{"formula": "scheelite-type CaMoO4", "observed": "band gap 4.76 eV (single crystal, optical absorption edge), band gap 3.79 eV (tetragonal scheelite, powder, UV-vis diffuse reflectance), density 4.255 g/cm³ (single crystal, 298 K)", "xc": "HSE06 hybrid DFT", "calculated minimum direct band gap [eV]": 5.07, "calculated Eg^SOC [eV]": 5.06, "ρ_calc [g/cm^3]": 4.22, "energy above the convex hull of competing phases [meV atom⁻¹]": -148}